| Crystal | Symmetry | System | Theory | Remark | Result | measured |
|---|---|---|---|---|---|---|
| orthorhombic CsPbBr$_{3}$(010) with a CsCl-type TbMg(100) overlayer | - | - | r2SCAN+rVV10 | this method failed a lab check: work of separation | ideal work of separation (W$_{sep}$) 1.88 J/m2 | - |
| GeSi9C2 | Pmm2 | +2.4% uniaxial strain along [100], other dimensions held | GFN1-xTB (tight binding) | - | calculated smallest direct gap 0.522 eV | - |
| cubic SrSe(100) with a tetragonal Cs$_{2}$HgO$_{2}$(001) overlayer | - | - | r2SCAN+rVV10 | - | ideal work of separation (W$_{sep}$) 0.507 J/m2; minimum distance across the interface d$_{min}$ 2.68 Å; interface dipole Δ -3.55 eV | - |
| PdSnS | P213 | temperature: 300, mass of: S, mass: 55.0 | Boltzmann equation in r2SCAN+rVV10, with S's mass set to 55 | - | coherence fraction κ$_{C}$/(κ$_{P}$ + κ$_{C}$) at 300 K from r2SCAN BTE calculations with one element's mass modified 1.00 %; four-phonon contribution to the total scattering rate of heat-carrying phonons at 300 K with one element's mass modified (BTE, r2SCAN) 4.0 %; phonon mean free path at 50% cumulative lattice thermal conductivity at 300 K (BTE, r2SCAN, one element's mass changed) 98.1 nm; lattice thermal conductivity along the a axis at 300 K from the Boltzmann transport equation in r2SCAN with the atomic mass of one element changed 10.70 W/(m K); b-axis lattice thermal conductivity at 300 K (BTE, r2SCAN) with the atomic mass of one element changed 10.70 W/(m K); c-axis lattice thermal conductivity at 300 K from the Boltzmann transport equation in r2SCAN with the atomic mass of one element altered 10.70 W/(m K) | - |
| BaAgNbS4 | P21/m | electrons | HSE06+SOC | - | maximum PF/τ at 300 K 19 ×10¹⁰ W/(m K² s); maximum PF/τ at 600 K 27 ×10¹⁰ W/(m K² s); maximum PF/τ at 900 K 29 ×10¹⁰ W/(m K² s) | - |
| LaMnGe$_{2}$ | Cmcm | - | DFT (r2SCAN) | - | principal component of the electric field gradient at the lanthanum site -0.83 ×10²¹ V/m²; La quadrupolar asymmetry parameter η$_{Q}$ 0.56; magnitude of C$_{Q}$(La) 4.15 MHz; highest La NQR frequency 0.859 MHz; principal component of the electric field gradient at the manganese site 0.39 ×10²¹ V/m²; Mn quadrupolar asymmetry parameter η$_{Q}$ 0.10 | - |
| VWSn | I4/mmm | (110) slab, 4.5 Å film | DFT (PBEsol) | - | work function Φ 4.67 eV | - |
| BaEu4Sc | P4/mmm | - | DFT (r2SCAN) | - | c$_{13}$ 13.04 GPa; c$_{33}$ 21.22 GPa; c$_{44}$ 13.17 GPa; maximum site-projected spin moment 7.446 Bohr magnetons; Poisson's ratio (Voigt–Reuss–Hill average) 0.263; longitudinal wave velocity of the polycrystalline aggregate 2.252 km s⁻¹ | - |
| BaAg$_{2}$SiSe$_{2}$S$_{2}$ | C2 | - | HSE06+SOC | - | 900 K thermoelectric power (TEP) without doping -200 uV/K | - |
| AgMoSbO$_{6}$ | P$\bar{3}$1c | - | r2SCAN shifted to the HSE06 gap | - | ordinary refractive index at 589 nm 3.00; refractive index n$_{c}$ at 589 nm 2.86 | - |
| Rh$_{3}$TeBr$_{7}$ | P3m1 | - | r2SCAN+rVV10 | - | m*$_{DOS}$ (electrons) 4.6 m_0; effective density of states in the conduction band at 300 K 2.4e+20 cm^-3; splitting between the lowest and second-lowest conduction bands 0.01 eV; hole eff. mass 5.4 m_0; m$_{h}$* (DOS) 14 m_0; effective density of states in the valence band at 300 K 1.4e+21 cm^-3 | - |
| Ti$_{6}$ZnAs$_{2}$ | P$\bar{6}$2m | - | DFT (r2SCAN) | - | d$_{NN}$(Ti–Zn) 2.48 Å; d$_{NN}$(Ti–As) 2.61 Å | - |
| BaO | P6$_{3}$/mmc | - | r2SCAN+rVV10 | - | average on-site harmonic force constant for barium 103 N/m; average on-site harmonic force constant for oxygen 68 N/m | - |
| Rh$_{4}$Pt$_{2}$Sn$_{2}$B | I4/mmm | 119Sn Mössbauer spectrum | DFT (r2SCAN) | - | isomer shift (IS) at the Sn site relative to CaSnO$_{3}$ or SnO$_{2}$ 1.42 mm/s; electric quadrupole splitting at the tin nucleus 0.30 mm/s; principal component of the electric field gradient at the tin site -3.67 ×10²¹ V/m²; Sn quadrupolar asymmetry parameter η$_{Q}$ 0.00 | - |
| VCr$_{2}$C | Cmcm | dilute O-for-C substitution (O$_\text{C}$) | DFT (r2SCAN) | - | solution energy E$_{sol}$ at solute saturation 3.84 eV; volume change ΔV 0.7 Å³ per solute atom | - |
| Pr(HCO$_{2}$)$_{3}$ | R3m | - | DFT (r2SCAN) | 4f levels left out | energy above hull (E$_{hull}$) 120 meV/atom; density ρ 3.40 g/cm^3 | - |
| Pd6GaSb | P4/mmm | - | DFT (r2SCAN) | - | average Pd Bader charge -0.23 e; average Ga Bader charge 0.67 e; average Sb Bader charge 0.70 e | - |
| WO$_{3}$ | Pm$\bar{3}$m | +3.6% biaxial strain in the (111) plane | hybrid DFT (HSE06) | - | volume per atom 13.9 Å^3/atom | unstrained WO3 (P21/c): volume 13.22 Å³/atom (diffraction) |
| UCrC2 | Pnma | (102) surface | DFT (r2SCAN) | - | surface energy per unit area 2.12 J/m2 | - |
| YSn2 | Cmcm | - | DFT (r2SCAN) | - | linear thermal expansion coefficient α$_{a}$ at 300 K 16.6 ppm/K; axial thermal expansivity (1/b)(db/dT) at 300 K 14.7 ppm/K; lattice thermal expansion coefficient (1/c)(dc/dT) at 300 K 11.9 ppm/K | - |
| Sr$_{2}$Ag$_{4}$In$_{5}$ | Fmmm | - | DFT (r2SCAN) | - | d$_{NN}$(Ag–In) 2.79 Å; first-neighbor distance r(In–In) 3.00 Å; d$_{NN}$(Sr–Ag) 3.41 Å | - |
| Sc$_{2}$AgCu | Cmcm | - | AM05 | doubtful: it includes the strain energy of another functional's geometry | heat of formation -0.24 eV/atom | - |
| PtIn2 | I4/mcm | - | DFT (PBEsol) | - | volume per atom 20.1 Å^3/atom | PtIn2 (Fm-3m): volume 21.37 Å³/atom (diffraction) |
| K3ReClF6 | P4/mbm | - | DFT (r2SCAN) | - | μ_0M_s 0.17 T | - |
| TlSrAsS$_{4}$ | P2$_{1}$/m | - | r2SCAN+rVV10 | - | energy above hull (E$_{hull}$) 0.0 meV/atom; cohesive energy per atom 3.74 eV/atom; density ρ 4.47 g/cm^3; spin-orbit-corrected formation energy per atom -0.906 eV/atom | - |
| K$_{4}$CaU$_{3}$O$_{12}$ | Im$\bar{3}$m | - | r2SCAN shifted to the HSE06 gap+SOC | - | n$_{∞}$ 1.95; electronic contribution to the dielectric constant 3.80; refractive index at a wavelength of 589 nm 2.00; Abbe's number 23; photon energy at which the direct absorption coefficient reaches 1 μm⁻¹ 3.62 eV; calculated onset–gap separation (E$_{onset}$ − E$_{gap}$) 0.18 eV | - |
| LaPdZnSi$_{2}$ | I$\bar{4}$m2 | - | WC | - | heat of formation -0.80 eV/atom | - |
| BaZrO$_{3}$ | I4/mcm | Ni-for-Zr substitution (Ni$_\text{Zr}$) | r2SCAN with HSE06 band edges | further charges may be stable | unpaired electron number in the q = +2 state 0.00; unpaired electron number in the q = 0 state 0.00; unpaired electron number in the q = -2 state 2 | - |
| HfMoN$_{2}$ | Pnnm | - | PET-MAD-S 1.6 (machine-learned potential) | - | lowest ω$_{opt}$(Γ) (< 0 if imaginary) 69.16 cm-1 | - |
| monolayer BiOBr stacked on monolayer GeBi$_{2}$Te$_{4}$ | - | - | r2SCAN+rVV10 with HSE06 band edges | this method failed a lab check: barrier for holes | VBO (GeBi$_{2}$Te$_{4}$ relative to BiOBr) 2.58 eV | - |
| Zr$_{6}$CuZn | Pm$\bar{3}$ | - | DFT (r2SCAN) | metallic, and in good metals electrons carry most of the heat | Pugh's ductility index (B/G) 2.28; longitudinal elastic wave velocity (v$_{l}$) 4.85 km s⁻¹; transverse acoustic velocity 2.55 km s⁻¹; Debye sound velocity v$_{D}$ 2.85 km s⁻¹; Debye temperature (Θ$_{D}$) 311 K; glass limit of κ$_{lat}$ 0.74 W/(m K) | - |
| CuMgSe$_{4}$O$_{10}$ | P$\bar{1}$ | - | r2SCAN+U+rVV10 | - | calculated band-gap energy 2.14 eV | - |